ThSi (thorium monosilicide) (Pnma); r2SCAN; atomic volume 24 Å³ per atom; vs lab value: volume = 24.08 Å³/atom (diffraction)
Ag$_6$Sr$_5$Te$_2$ (R$\bar{3}$m), wavelength: 633, thickness: 10; r2SCAN+rVV10; minimum plasma energy over polarizations 0.52 eV; reflectance R at λ = 633 nm 48 %; Q$_{LSP}$ (−ε′/ε″) at 633 nm 0.38; L* 76; color coordinate a* -9; CIELAB yellow-blue coordinate b* 25
Hf$_2$S$_3$O (P2$_1$), ε$_{biax}$ = -2.4% in the (100) plane; PBE; computed minimum direct energy gap 1.591 eV
Al$_4$Pa (Imma); r2SCAN; volumetric mass density 5.96 g cm⁻³; signed distance to the hull of all other phases (positive above) -1 meV atom⁻¹; cohesive energy of the solid 4.37 eV/atom; total density of states (TDOS) at E$_F$ 0.93 per eV per atom
Al$_3$PAs$_2$ (P3m1), ε$_{biax}$ = +2% in the (10$\bar{1}$0) plane; PET-OMat-S+D3(BJ) (machine-learned potential); strain energy per atom 8.179 meV atom⁻¹; mean biaxial stress (tension positive) 2.952 GPa
tetradymite-type Sb$_2$SeTe$_2$, sheet, 1-layer-thick film; PBE+D3(BJ); cleavage energy E$_{cl}$ 0.5 J m⁻²
β-GaS (P63/mmc); r2SCAN, of the electrons alone, at long wavelengths; index of refraction (n) 2.355; Δn 0.408; vs lab value: refractive index = 2.715 (at 633 nm)
MoHfC (P3m1); r2SCAN; softest optical mode frequency at q = 0 (negative if unstable) 122.5 1/cm
Sc$_2$BC$_2$ (I4/mmm); MACE-MPA-0 (machine-learned potential); atomic volume 12 Å³ per atom
Pd$_2$CuNa$_6$O$_6$ (C2/m); r2SCAN; computed bandgap 1.6 eV
LaMg2Pt2 (I4/mmm), element: La; PET-MAD, harmonic (on a structure that the potential relaxed and DFT didn't); MLIP-predicted lowest ω$_{opt}$(Γ) (< 0 if imaginary) 74 1/cm; MLIP highest zone-center phonon frequency without the non-analytical correction 331 1/cm; minimum phonon frequency over cell-doubling q-points with a machine-learned interatomic potential (negative values denote imaginary frequencies) 30 1/cm; most negative phonon frequency (MLIP, 0 if no imaginary modes) 0 1/cm; phonon ω$_{max}$ (MLIP) 347 1/cm; first moment of the normalised phonon DOS from a machine-learned potential 150 1/cm
Ba$_2$Na$_2$TeF$_4$ (Cmmm); r2SCAN+rVV10; signed distance to the hull of all other phases (positive above) 47 meV atom⁻¹